r²SCAN predicts that NbPd₂Ru in #51 has an imaginary dielectric function ε2 (interband only) at 3 eV of 28 and an imaginary dielectric function ε2 (interband only) at 5 eV of 9.3.
r²SCAN predicts that HfIr2Al3 in Pmc21 has a Vzz at the Hf nucleus of 11.5 ×10²¹ V/m², an abs(CQ) for Hf of 935 MHz and a highest ν_NQR(Hf) of 192 MHz.
r2SCAN + spin-orbit coupling gives HgRb₂SnTe₄ in #121 (remark: The undoped crystal's own electrons and holes change the coefficient by 10 μV/K or more up to 10¹⁸ per cm³ at 600 K and up to 10¹⁹ at 900 K, and the second set's often at heavier doping and lower temperature too. Those values, of which some even have their sign reversed, hang on the gap, and on giving electrons and holes the same relaxation time. r2SCAN usually makes a gap too narrow. HSE06 gives these bands a gap of 1.00 eV) an intrinsic Saa(300 K) of -539 uV/K, an intrinsic Saa(600 K) of -323 uV/K, an intrinsic Saa(900 K) of -240 uV/K, a thermoelectric power of the undoped crystal parallel to the c axis at 300 K of -662 uV/K, a thermoelectric power of the undoped crystal parallel to the c axis at 600 K of -302 uV/K and a thermoelectric power of the undoped crystal parallel to the c axis at 900 K of -212 uV/K.
r²SCAN predicts that TiRh4In3 in I4/mmm has an enthalpy of formation of -0.6 eV/atom.
r2SCAN + spin-orbit coupling predicts that Cu2HgSnS4 in Pmn21 (remark: The undoped crystal's own electrons and holes change the coefficient by 10 μV/K or more up to 10¹⁹ per cm³ at 300 K, up to 10²⁰ at 600 K and up to 10²⁰ at 900 K, and the second set's often at heavier doping and lower temperature too. Those values, of which some even have their sign reversed, hang on the gap, and on giving electrons and holes the same relaxation time. r2SCAN usually makes a gap too narrow. HSE06 gives these bands a gap of 0.74 eV) has an intrinsic Saa(300 K) of -72 uV/K, an intrinsic Saa(600 K) of -58 uV/K, an intrinsic Saa(900 K) of -49 uV/K, a Sb (undoped, 300 K) of -76 uV/K, a Sb (undoped, 600 K) of -79 uV/K and a Sb (undoped, 900 K) of -81 uV/K.
r²SCAN predicts that InLa₆Pt₂ in #12 has a plasma frequency of 2.55 eV, a root-mean-square Fermi velocity of 2.95 ×10⁵ m/s, a ρ0λ product of 23.7 ×10⁻¹⁶ Ω m², a minimum unscreened plasma frequency of 2.38 eV, a maximum plasma frequency of 2.77 eV and a ρ0λ along the best axis of 20.3 ×10⁻¹⁶ Ω m².
r2SCAN+rVV10 gives Bi₂CaMgNa₂ in #26 a convex hull distance ΔE_hull of 0.0 meV per atom, a cohesive energy of 2.60 eV/atom, a mass density of 5.03 g/cm3 and a formation energy E_f calculated with spin–orbit coupling (SOC) of -0.683 eV/atom.
r2SCAN+rVV10 gives C₉H₁₃ClCuN₂O₃ in #4 a me* along [101̄] of 2.9 m_e.
r²SCAN predicts that Ir₃MnP₄Y₂ in #115 has an elastic tensor component C11 of 218 GPa, an elastic tensor component C12 of 135 GPa, an elastic tensor component C13 of 127 GPa, an elastic tensor component C33 of 251 GPa, an elastic tensor component C44 of 65.5 GPa and an elastic tensor component C66 of 47.9 GPa.
r²SCAN predicts that neutral interstitial O in Cr₂O₄Ti in #70 (28-site supercell) has a net spin magnetic moment per cell of 0.000 μ_B and a maximum site-projected spin moment of 3.089 μ_B.
r²SCAN gives As₃Be₂PSn₂ in #5 a bulk modulus B0 of 70 GPa.
HSE06 predicts that an O-on-F antisite in BBaF₂GaO₃ in #176 has a (+1/+2) CTL above the VBM of 0.15 eV, a (+1/+2) CTL below the CBM of 7.06 eV, a (0/+1) CTL above the VBM of 1.87 eV, a (0/+1) CTL below the CBM of 5.34 eV, a (-1/0) CTL above the VBM of 2.73 eV and a (-1/0) CTL below the CBM of 4.48 eV.
PET-OMat-S (machine-learned potential) gives CaSnSr in #216 a lowest ω_opt(Γ) (< 0 if imaginary) of 116.8 cm⁻¹.
r²SCAN gives olivine-type Mg₂Se₄Si an electron Fröhlich coupling constant of 1.13, a polaron binding energy for electrons of 43 meV, a polaronic electron mass of 0.56 m_e, a hole Fröhlich parameter αh of 1.51, a hole polaron stabilization energy of 57 meV and a hole polaron effective mass of 1.1 m_e.
r2SCAN+rVV10 predicts that In₆SnTe₁₀ in #5 has a computed minimum vertical band gap in the presence of SOC of 1.09 eV.
HSE06 predicts that AgBr₆Tl₂V in #2 has a computed band gap of 2.3 eV.
r²SCAN gives AsCu₃ in #221 a cell volume per atom of 23 Å3/atom. In experiments on AsCu3 (P-3c1), the volume is 13.48 Å³/atom (diffraction).
r2SCAN+rVV10 predicts that Br₅InZr in #15 has a Vzz at the In nucleus of -3.70 ×10²¹ V/m², an indium electric field gradient (EFG) asymmetry parameter of 0.85, an abs(CQ) for In of 69.1 MHz, a highest ν_NQR(In) of 10.8 MHz, a Vzz at the Zr nucleus of 14.9 ×10²¹ V/m² and a zirconium electric field gradient (EFG) asymmetry parameter of 0.34.
r2SCAN+rVV10 gives Cc BiScO₃(010) on an I4̄2d CuGaS₂(101) substrate a separation work of 1.16 J m-2 and a d_min (film–substrate) of 1.83 Å.
r²SCAN predicts that the crystalline MoTiN₂/a-Al₂O₃ interface, interfacial oxygen 4.5 nm⁻² (remark: a learned potential made the glass) has a work function of the metal surface exposed by separating the interface of 5.772 eV.
r²SCAN gives BaTi12S16 in Cm a Vzz at the Ba nucleus of 12.4 ×10²¹ V/m², a barium electric field gradient (EFG) asymmetry parameter of 0.01, an abs(CQ) for Ba of 70.6 MHz and a highest ν_NQR(Ba) of 35.3 MHz.
r2SCAN + spin-orbit coupling predicts that KLaMgS₃ in #62 has a magnitude of the valence-band spin splitting of 0.00 meV, a VB spin-splitting coefficient α of 0.00 eV Å, a spin-splitting energy ΔE (CB) of 0.00 meV and a spin-splitting coefficient α for conduction electrons of 0.00 eV Å.
PBEsol gives CdF₆Si in #148 (remark: doubtful) a hole effective mass (harmonic mean over directions) of 2.781 m_e.
r2SCAN+rVV10 gives ScTe in #187 a magnetization M of 0.4 μ_B/atom.